We ran DFT (r2SCAN) on CoMgNiSn in F-43m and found that its mean Bader basin volume (Mg) is 5.2 Å³, its mean Bader basin volume (Co) is 15.9 Å³, its mean Bader basin volume (Ni) is 16.4 Å³ and its mean Bader basin volume (Sn) is 20.1 Å³.

When Ni8FeCo in Cmmm is calculated with MACE-MPA-0 (machine-learned potential), the energy of formation is -0.02 eV/atom.

We ran r²SCAN+rVV10 on copper(I) selenide in C2/m and found that its field gradient Vzz (Se) is 7.10 ×10²¹ V/m² and its field gradient's asymmetry (Se) is 1.

We ran r²SCAN+rVV10 on LiPb2SbTe4 in P2/m and found that its electrons per atom (filled shells, Pb 6s) is 1.9, its band centre from the valence band top (filled shells, Pb 6s) is -7.87 eV, its electrons per atom (filled shells, Pb 6p) is 1.8, its electrons per atom (filled shells, Sb 5s) is 1.9, its band centre from the valence band top (filled shells, Sb 5s) is -9.13 eV and its electrons per atom (filled shells, Sb 5p) is 2.7.

When Ba4Fe3NiO12 in R-3m is calculated with r²SCAN+U, the field gradient Vzz (Ni) is 0.68 ×10²¹ V/m², the field gradient's asymmetry (Ni) is 0.00, the quadrupole coupling size (Ni) is 2.64 MHz and the highest NQR line (Ni) is 1.32 MHz.

We ran DFT (PBEsol) on Ba3Sc4O9 in R-3 (+1.5% biaxial strain in the (11-20) plane) and found that its lowest optical phonon at the zone centre (negative if imaginary) is 39.10 cm⁻¹, its mean electronic relative permittivity is 4.734 and its long-wavelength refractive index (mean over directions) is 2.176.

When In4PtRhSr2 in Amm2 is calculated with DFT (r2SCAN), the interband ε2 (0.5 eV) is 46, the interband ε2 (0.75 eV) is 36, the interband ε2 (1 eV) is 23, the interband ε2 (1.25 eV) is 26, the interband ε2 (1.5 eV) is 18 and the interband ε2 (2 eV) is 11.

We ran r²SCAN+rVV10 on C22H38N2O6S2 in P-1 and found that its distance to the next valence band is 0.55 eV.

We ran DFT (r2SCAN) on CGeV2 in P6_3/mmc and found that its net moment is 0.00 μB/atom.

When Se5Sn3Te3V in P3m1 is calculated with rVV10, the density is 5.888 g/cm³, the mean distance to the nearest neighbour is 2.790 Å, the lattice constant a is 3.946 Å, the lattice constant c is 24.78 Å and the mean distance from the Sn site to its 6 nearest neighbours is 2.857 Å.

We ran DFT (PBEsol) on HgSSeZn in P3m1 (biaxial ε∥ = -4.5%, (10-10) plane) and found that its energy relative to the unstrained cell is 29.77 meV/atom and its mean in-plane stress, positive in tension is -4.249 GPa.

We ran DFT (r2SCAN) on CuMg6O8Zn in P4/mmm and found that its shear modulus is 116 GPa, its Young's modulus is 284 GPa, its Poisson ratio is 0.23, its density is 4.47 g/cm³, its hydrostatic bulk modulus is 175 GPa and its universal anisotropy index is 0.19.

When Ba2SrCaAu in P4/mmm is calculated with DFT (PBEsol), the density of states within about 0.2 eV of the Fermi level is 0.843 states/eV per atom, the shear modulus (Hill average) is 9.70 GPa, the Young's modulus (Hill average) is 24.95 GPa, the elastic constant C11 is 36.72 GPa, the elastic constant C12 is 8.38 GPa and the elastic constant C13 is 12.43 GPa.

We ran DFT (r2SCAN) on F8LiNaYb2 in Cmcm and found that its electron density of states mass is 22 m_e, its effective density of conduction states at 300 K is 2.5e+21 per cm³, its distance to the next conduction band of its spin is 0.00 eV, its hole density of states mass is 41 m_e, its effective density of valence states at 300 K is 6.5e+21 per cm³ and its distance to the next valence band of its spin is 0.00 eV.

We ran r²SCAN+rVV10 on Cl2Cu3O6Se2 in C2/m and found that its bulk modulus is 36 GPa.

When dinickel boride in I4/mcm is calculated with DFT (r2SCAN), the highest mode slope is 3.5 cm-1/GPa, the highest mode Gruneisen parameter is 1.96, the least Gruneisen parameter of modes from 50 cm-1 is 1.45 and the bulk modulus is 276 GPa. In experiments on it, the bulk modulus is 236.8 GPa (powder, high-pressure X-ray diffraction).

We ran DFT (r2SCAN) on La5Zn in P4/mmm and found that its nearest neighbours (La–Zn) is 3.24 Å and its nearest neighbours (La–La) is 3.62 Å.

We ran HISS on GaPRu2 in P4/mmm (using the Ru2AlP cell parameters) and found that its density of states within about 0.2 eV of the Fermi level is 0.140 states/eV per atom.

When Ca3Al4Si6 in P-3m1 is calculated with DFT (r2SCAN), the calculated band gap is 0.00 eV.

We ran DFT (r2SCAN) on the (31-1) surface of Pb2(SO4)F2 in C2/c (ending in PbO3F over S) and found that its surface energy is 0.33 J/m2.

When Bi2Cs2K2Zn in R-3m is calculated with r²SCAN+rVV10, the hole mass (in the ab plane) is 1.7 m_e and the hole mass (along c) is 2.4 m_e.

We ran r²SCAN+rVV10 on the (100) surface of Zn5TeSe4 in I-4m2 and found that its surface semilocal electron affinity is 4.07 eV and its surface semilocal ionisation energy is 5.64 eV.

When Al5Nb2Zr in I4/mmm is calculated with DFT (r2SCAN), the resistivity times mean free path along worst axis is 31.3 ×10⁻¹⁶ Ω m².

When Np2O2S in P-3m1 is calculated with DFT (r2SCAN), the electron mass (in the ab plane) is 1.9 m_e and the electron mass (along c) is 4.2 m_e.